According to GGA-PBEsol, ZnIrBa₂O₆ (Fm3̄m) (+2% biaxial strain in the (001) plane) (remark: not the ground state) has a lowest optical-branch frequency at the BZ center (negative for an imaginary mode) of 73.31 cm-1.
At the GGA-PBEsol level, CoRuSc₂ (P4/mmm) shows a lowest optical-branch frequency at the BZ center (negative for an imaginary mode) of 148.4 cm-1, a basal-plane resistivity due to electron-phonon scattering at 300 K of 6.324 μΩ-cm, a ρc (phonon-limited, 300 K) of 4.866 μΩ-cm, an electron-phonon coupling constant λ of 0.136 and an average distance an electron travels between collisions at 300 K of 21.16 nm.
According to a search for surface states (r2SCAN, from the crystal's gap and with no slab), ZnCdCu₄Pb₂Se₈ (P4̄2m) (remark: with no slab calculated) has a calculated surface Eg with a semi-local functional of 0.00 eV.
At the r2SCAN+rVV10 level, Re₂Rb₃NCl₁₀ (I4/mmm) shows a Rb 4p orbital occupancy per atom of 6.0, a normalized first moment of the occupied Rb 4p projected density of states about the VBM of -9.33 eV, a Re 5d orbital occupancy per atom of 4.8, a normalized first moment of the occupied Re 5d projected density of states about the VBM of -3.51 eV, a N 2p orbital occupancy per atom of 3.6 and a normalized first moment of the occupied N 2p projected density of states about the VBM of -4.51 eV.
At the r²SCAN level, Nb3In (P4/mmm) shows a Nb 4d orbital occupancy per atom of 4.2, a DOS-weighted average of E − EF over occupied Nb 4d states of -1.96 eV, an In 5s orbital occupancy per atom of 1.0, a DOS-weighted average of E − EF over occupied In 5s states of -6.41 eV, an In 5p orbital occupancy per atom of 2.3 and a DOS-weighted average of E − EF over occupied In 5p states of -2.73 eV.
At the r²SCAN level, tetragonal scheelite BVO (at 300 K) shows a heat-carrier mean free path (median) of 1.0 nm, a κ-weighted median phonon speed of 2.0 km/s and a median heat-carrier lifetime of 0.50 ps.
At the r²SCAN level, Pd₆ScSb (P4/mmm) (+2.4% biaxial strain in the (100) plane, other dimensions held) shows a D(E) averaged from about 0.2 eV below to about 0.2 eV above EF of 0.359 states/eV per atom and a ⟨σ∥⟩ (tension positive) of 7.698 GPa.
At the r²SCAN level, La6Rh3Sn (P21/m) shows a La–Rh nearest-neighbor distance of 2.78 Å and a La–Sn nearest-neighbor distance of 3.30 Å.
According to r²SCAN, a Pd₂Ga/InAlP₂(001) Schottky contact has an interfacial energy per unit area (γ_int) of 0.75 J/m2.
According to r²SCAN, barium zincate (Pnma) has a K/μ of 2.40, a longitudinal acoustic velocity of 4.53 km/s, a transverse elastic wave velocity vt of 2.34 km/s, a mean acoustic wave velocity of 2.62 km/s, a θD of 308 K and a κL,min of 0.80 W/(m K).
According to revPBE+D3, D88 pentatitanium trisilicide has an a-axis length of 7.319 Å and a c-axis lattice parameter of 4.991 Å. In the lab, Ti5Si3 (P63/mcm) shows a = 7.448, c = 5.114 Å (hexagonal).
At the r²SCAN level, In₂B₂As₃Sb (Fmm2) shows a crystallographic density Dx of 5.729 g/cm3, a nearest-neighbor distance averaged over all atoms of 2.302 Å, an a-axis length of 7.634 Å, a b lattice parameter of 7.723 Å, a c-axis lattice parameter of 11.75 Å and a ⟨dNN⟩ (B site, 4-fold coordination) of 2.239 Å.
At the r2SCAN+rVV10 level, RuLa₆Sb₂ (P6̄2m) shows a ⟨V_Bader⟩(La) of 27.7 Å³, a ⟨V_Bader⟩(Ru) of 31.1 Å³ and a ⟨V_Bader⟩(Sb) of 40.0 Å³.
According to MACE-MPA-0+D3(BJ) (machine-learned potential), Be2GeSiAs4 (I-4) has an isotropic shear modulus μ (Hill approximation) of 43.34 GPa, a Hill-averaged Young's modulus of 111.5 GPa, a c11 of 124.5 GPa, a c12 of 69.01 GPa, a c13 of 69.03 GPa and a c33 of 121.1 GPa.
At the r²SCAN level, NbHf₃C₂As₂ (P3m1) shows a DOS at EF with SOC of 0.43 per eV per atom.
According to r2SCAN+U, MoWO₄ (Cmmm) (temperature: 300) has a relative weight of four-phonon processes in the scattering of heat-conducting phonons at 300 K (r2SCAN+U Boltzmann transport) of 3.2 % and a r2SCAN+U BTE phonon MFP at 50% thermal conductivity accumulation at 300 K of 72.4 nm.
At the r2SCAN+U level, tetragonal spinel V₂MnO₄ (I4₁/a) shows a band gap pressure coefficient of -6.5 meV/GPa, a calculated ∂Eg/∂(ln V) of 1.13 eV, a calculated direct-gap volume deformation potential aV of 1.47 eV, a logarithmic volume derivative of the magnetic moment of 0.21 and a bulk modulus −V(∂P/∂V) of 175 GPa.
According to r²SCAN, Al₄InRhSc (P4/mmm) has a Vzz(In) of 5.65 ×10²¹ V/m², an electric field gradient asymmetry η at the indium nucleus of 0.00, a magnitude of CQ(In) of 106 MHz, a highest NQR transition frequency for In of 17.6 MHz, a Vzz(Al) of 4.18 ×10²¹ V/m² and an electric field gradient asymmetry η at the aluminum nucleus of 0.59.
At the r²SCAN level, Ta₄CaSe₈ (R3̄m) shows an imaginary part of the dielectric constant due to interband transitions at 0.5 eV of 34, an imaginary part of the dielectric constant due to interband transitions at 0.75 eV of 29, an imaginary part of the dielectric constant due to interband transitions at 1 eV of 16, an imaginary part of the dielectric constant due to interband transitions at 1.25 eV of 8.8, an imaginary part of the dielectric constant due to interband transitions at 1.5 eV of 4.6 and an imaginary part of the dielectric constant due to interband transitions at 2 eV of 2.0.
According to r2SCAN+U, SrNi₂(PO₄)₂·2H₂O (C2/m) has an effective mass of holes in the b direction of 3.1 mₑ, a hole mass 14° off [101̄] of 4.5 mₑ and a hole mass 2° off [101] of 8.7 mₑ.
According to GGA-PBEsol, NiTaB₂ (Cmcm) has a shear modulus of elasticity of 197 GPa and an E-modulus of 489 GPa.
According to r2SCAN+rVV10, 2Ha-tantalum diselenide has a K/μ of 1.70, a longitudinal acoustic velocity of 3.18 km/s, a transverse elastic wave velocity vt of 1.83 km/s, a mean acoustic wave velocity of 2.03 km/s, a θD of 214 K and a κL,min of 0.48 W/(m K). Experimentally, it has a Debye temperature of 202 K (2H, calorimetric, specific heat).
According to r²SCAN, Mo₂VNb (Fm3̄m) has a formation energy per atom of -0.1 eV atom⁻¹.
According to r²SCAN, Au₅Pd₆V (Immm) has an average V Bader charge of 1.34 e, an average Pd Bader charge of -0.06 e and an average Au Bader charge of -0.19 e.